DFT results

With DFT (r2SCAN), we obtain for rhombohedral PbNa3K2 (No. 166) an energy above the ground-state hull of 33 meV atom⁻¹, a cohesive energy (E_coh) of 1.42 eV atom⁻¹, a total DOS at the Fermi energy of 0.39 per eV per atom, a γ_band of 5.58 mJ/(mol K²), a volumetric mass density of 2.46 g cm⁻³ and a ΔEf with SOC of -0.141 eV atom⁻¹.
Calculations on hexagonal In2CuZr6 (No. 189) with DFT (r2SCAN) yield an energy above the ground-state hull of 62 meV atom⁻¹, a cohesive energy (E_coh) of 4.99 eV atom⁻¹, a total DOS at the Fermi energy of 1.04 per eV per atom, a γ_band of 22.14 mJ/(mol K²) and a volumetric mass density of 7.09 g cm⁻³.
With DFT (r2SCAN), we obtain for hexagonal Sc3GeN2 (No. 194) an energy above the ground-state hull of 47 meV atom⁻¹, a cohesive energy (E_coh) of 5.96 eV atom⁻¹, a total DOS at the Fermi energy of 0.18 per eV per atom, a γ_band of 2.58 mJ/(mol K²) and a volumetric mass density of 4.66 g cm⁻³.
With DFT (r2SCAN), we obtain for WNi5Ir6 (Immm) an energy above the ground-state hull of 79 meV atom⁻¹, a cohesive energy (E_coh) of 6.22 eV atom⁻¹, a total DOS at the Fermi energy of 0.86 per eV per atom, a γ_band of 24.5 mJ/(mol K²), a volumetric mass density of 17.5 g cm⁻³ and a ΔEf with SOC of -0.063 eV atom⁻¹.
With DFT (r2SCAN), we obtain for Zr4Ru5Al (P4/mmm) an energy above the ground-state hull of 21 meV atom⁻¹, a cohesive energy (E_coh) of 6.51 eV atom⁻¹, a total DOS at the Fermi energy of 0.23 per eV per atom, a γ_band of 5.5 mJ/(mol K²) and a volumetric mass density of 9.00 g cm⁻³.
Calculations on rhombohedral FeCu3S8 (No. 148) with DFT (r2SCAN) yield an energy above the ground-state hull of 21 meV atom⁻¹, a cohesive energy (E_coh) of 3.59 eV atom⁻¹, a total DOS at the Fermi energy of 0.36 per eV per atom, a γ_band of 10.3 mJ/(mol K²) and a volumetric mass density of 4.55 g cm⁻³. In the lab, FeCu3S8 (fukuchilite, pyrite group, Pa-3) shows a density of 4.8 g/cm³ (calculated from X-ray cell).
With DFT (r2SCAN), we obtain for tetragonal Ga3Pt4PdCa2 (No. 115) an energy above the ground-state hull of 64 meV atom⁻¹, a cohesive energy (E_coh) of 4.83 eV atom⁻¹, a total DOS at the Fermi energy of 0.46 per eV per atom, a γ_band of 10.8 mJ/(mol K²), a volumetric mass density of 10.54 g cm⁻³ and a ΔEf with SOC of -0.853 eV atom⁻¹.
With DFT (r2SCAN), we obtain for tetragonal AuPdTiHf (No. 99) an energy above the ground-state hull of 72 meV atom⁻¹, a cohesive energy (E_coh) of 5.22 eV atom⁻¹, a total DOS at the Fermi energy of 0.53 per eV per atom, a γ_band of 4.96 mJ/(mol K²), a volumetric mass density of 12.59 g cm⁻³ and a ΔEf with SOC of -0.591 eV atom⁻¹.
With DFT (r2SCAN), we obtain for Pd7SbAs2 (I4/mmm) an energy above the ground-state hull of 20 meV atom⁻¹, a cohesive energy (E_coh) of 4.08 eV atom⁻¹, a total DOS at the Fermi energy of 0.51 per eV per atom, a γ_band of 12.1 mJ/(mol K²), a volumetric mass density of 10.19 g cm⁻³ and a ΔEf with SOC of -0.378 eV atom⁻¹.
Calculations on cubic yttrium dialuminide (YAl2) (No. 227) with DFT (r2SCAN) yield an energy above the ground-state hull of 0.0 meV atom⁻¹, a cohesive energy (E_coh) of 4.35 eV atom⁻¹, a total DOS at the Fermi energy of 0.60 per eV per atom, a γ_band of 4.23 mJ/(mol K²) and a volumetric mass density of 3.92 g cm⁻³. In the lab, it shows a Sommerfeld coefficient of 5.46 mJ/(mol K²) (from the low-temperature heat capacity, on a polycrystal) and a density of 3.933 g/cm³ (X-ray density).
Calculations on hexagonal Al6Sr3Ba2 (No. 187) with DFT (r2SCAN) yield an energy above the ground-state hull of 17 meV atom⁻¹, a cohesive energy (E_coh) of 3.08 eV atom⁻¹, a total DOS at the Fermi energy of 0.65 per eV per atom, a γ_band of 16.8 mJ/(mol K²) and a volumetric mass density of 3.48 g cm⁻³.
Calculations on rhombohedral ZrCrSe3 (No. 148) with DFT (r2SCAN) yield an energy above the ground-state hull of 57 meV atom⁻¹, a cohesive energy (E_coh) of 4.53 eV atom⁻¹, a total DOS at the Fermi energy of 0.25 per eV per atom, a γ_band of 3.00 mJ/(mol K²) and a volumetric mass density of 5.58 g cm⁻³.
Calculations on SrPdIn2 (Cmcm) with DFT (r2SCAN) yield an energy above the ground-state hull of 0.0 meV atom⁻¹, a cohesive energy (E_coh) of 3.37 eV atom⁻¹, a total DOS at the Fermi energy of 0.40 per eV per atom, a γ_band of 3.76 mJ/(mol K²) and a volumetric mass density of 7.12 g cm⁻³.
Calculations on monoclinic LiHg2N2O6 (No. 12) with DFT (r2SCAN) yield an energy above the ground-state hull of 99 meV atom⁻¹, a cohesive energy (E_coh) of 3.21 eV atom⁻¹, a total DOS at the Fermi energy of 0.04 per eV per atom, a γ_band of 1.1 mJ/(mol K²), a volumetric mass density of 5.75 g cm⁻³ and a ΔEf with SOC of -0.559 eV atom⁻¹.
With r²SCAN+rVV10, we obtain for rhombohedral La8P3NTe4 (No. 166) an energy above the ground-state hull of 62 meV atom⁻¹, a cohesive energy (E_coh) of 5.52 eV atom⁻¹, a total DOS at the Fermi energy of 0.40 per eV per atom, a γ_band of 14.9 mJ/(mol K²), a volumetric mass density of 6.15 g cm⁻³ and a ΔEf with SOC of -1.810 eV atom⁻¹.
Calculations on Hf3Ni7 (P-1) with DFT (r2SCAN) yield an energy above the ground-state hull of 39 meV atom⁻¹, a cohesive energy (E_coh) of 5.63 eV atom⁻¹, a total DOS at the Fermi energy of 0.60 per eV per atom, a γ_band of 14.2 mJ/(mol K²), a volumetric mass density of 11.82 g cm⁻³ and a ΔEf with SOC of -0.469 eV atom⁻¹.
Calculations on CaY4Pd15 (P4/mmm) with DFT (r2SCAN) yield an energy above the ground-state hull of 11 meV atom⁻¹, a cohesive energy (E_coh) of 4.81 eV atom⁻¹, a total DOS at the Fermi energy of 0.45 per eV per atom, a γ_band of 21.4 mJ/(mol K²) and a volumetric mass density of 9.64 g cm⁻³.
With DFT (r2SCAN), we obtain for tetragonal Ga2ZnCa5 (No. 140) an energy above the ground-state hull of 29 meV atom⁻¹, a cohesive energy (E_coh) of 2.54 eV atom⁻¹, a total DOS at the Fermi energy of 0.63 per eV per atom, a γ_band of 12.00 mJ/(mol K²) and a volumetric mass density of 2.85 g cm⁻³.
Calculations on monoclinic Ag5SbTe6 (No. 12) with r²SCAN+rVV10 yield an energy above the ground-state hull of 25 meV atom⁻¹, a cohesive energy (E_coh) of 2.86 eV atom⁻¹, a total DOS at the Fermi energy of 0.50 per eV per atom, a γ_band of 14.0 mJ/(mol K²), a volumetric mass density of 7.79 g cm⁻³ and a ΔEf with SOC of -0.052 eV atom⁻¹.
With DFT (r2SCAN), we obtain for BiOTeSe2 (P4/nmm) an energy above the ground-state hull of 38 meV atom⁻¹, a cohesive energy (E_coh) of 3.00 eV atom⁻¹, a total DOS at the Fermi energy of 0.14 per eV per atom, a γ_band of 1.70 mJ/(mol K²), a volumetric mass density of 7.36 g cm⁻³ and a ΔEf with SOC of -0.417 eV atom⁻¹.
Calculations on tetragonal Pt2Zr2Sc (No. 127) with DFT (r2SCAN) yield an energy above the ground-state hull of 81 meV atom⁻¹, a cohesive energy (E_coh) of 6.34 eV atom⁻¹, a total DOS at the Fermi energy of 0.77 per eV per atom, a γ_band of 9.05 mJ/(mol K²), a volumetric mass density of 10.33 g cm⁻³ and a ΔEf with SOC of -0.987 eV atom⁻¹.
With DFT (r2SCAN), we obtain for cubic SnMgLaCa (No. 216) an energy above the ground-state hull of 134 meV atom⁻¹, a cohesive energy (E_coh) of 3.22 eV atom⁻¹, a total DOS at the Fermi energy of 0.84 per eV per atom, a γ_band of 7.88 mJ/(mol K²), a volumetric mass density of 4.52 g cm⁻³ and a ΔEf with SOC of -0.476 eV atom⁻¹.
Calculations on orthorhombic AuSc4SbO (No. 63) with DFT (r2SCAN) yield an energy above the ground-state hull of 71 meV atom⁻¹, a cohesive energy (E_coh) of 5.09 eV atom⁻¹, a total DOS at the Fermi energy of 0.35 per eV per atom, a γ_band of 5.74 mJ/(mol K²), a volumetric mass density of 6.32 g cm⁻³ and a ΔEf with SOC of -1.542 eV atom⁻¹.
Calculations on Co2Sn13 (P-1) with DFT (r2SCAN) yield an energy above the ground-state hull of 126 meV atom⁻¹, a cohesive energy (E_coh) of 3.33 eV atom⁻¹, a total DOS at the Fermi energy of 0.35 per eV per atom, a γ_band of 12.6 mJ/(mol K²), a volumetric mass density of 7.11 g cm⁻³ and a ΔEf with SOC of 0.129 eV atom⁻¹.